Calculated properties

Cu2O (P2_1/m, #11); r2SCAN; V/N 12 Å^3/atom; vs observed: Cu2O (Pn-3m): volume = 12.97 Å³/atom (diffraction)